Compound & Symmetry & System & Theory & Volume per atom [Å³/atom] & observed \\
\hline
IrPdCuGa & F-43m, No. 216 & +2% equibiaxial strain in (001) & PET-MAD-S 1.6 (machine-learned potential) & 13.5 & - \\
Zr2Mn5AlB2 & P4/mbm & - & r2SCAN meta-GGA & 12.8 & - \\
KCu4Se3 & P4/mmm & - & r2SCAN meta-GGA & 19.5 & - \\
Hf$_{6}$RuGa$_{2}$ & P-62m, No. 189 & - & r2SCAN meta-GGA & 19.6 & - \\
Y$_{5}$N$_{4}$ & P-1, No. 2 & - & r2SCAN meta-GGA & 16.6 & - \\
PtNi$_{2}$Cd$_{4}$ & R-3m, No. 166 & - & DFT (PBEsol) & 18.5 & - \\
Rb3AgTe2 & R-3c & - & r2SCAN+rVV10 & 45.8 & - \\
NiIr$_{3}$Zn$_{4}$ & I4/mmm, No. 139 & - & r2SCAN meta-GGA & 13.1 & - \\
Cs3NaTl2F9 & P-3m1 & - & r2SCAN meta-GGA & 19.0 & - \\
CaTiF$_{6}$ & R-3m, No. 166 & - & DFT (PBEsol) & 12.0 & - \\
Ti$_{3}$Ta$_{2}$NbC$_{6}$ & C2/m, No. 12 & - & r2SCAN meta-GGA & 10.7 & - \\
Hg$_{3}$Te$_{2}$Br$_{2}$ & I2$_{1}$3, No. 199 & - & r2SCAN+rVV10 & 31.3 & volume = 31.01 Å³/atom (diffraction) \\
Zr6GeBi2 & P-62m & - & r2SCAN meta-GGA & 22.7 & - \\
Ag2Ti2P2S11 & Pnma & - & r2SCAN+rVV10 & 20.6 & volume = 20.68 Å³/atom (293 K, diffraction) \\
Y2InGaC2O2 & P3m1 & 1 + 1 superlattice & HSE06 hybrid DFT & 14.6 & - \\
Sb(N3)3 & P-1 & - & r2SCAN+rVV10 & 14.1 & - \\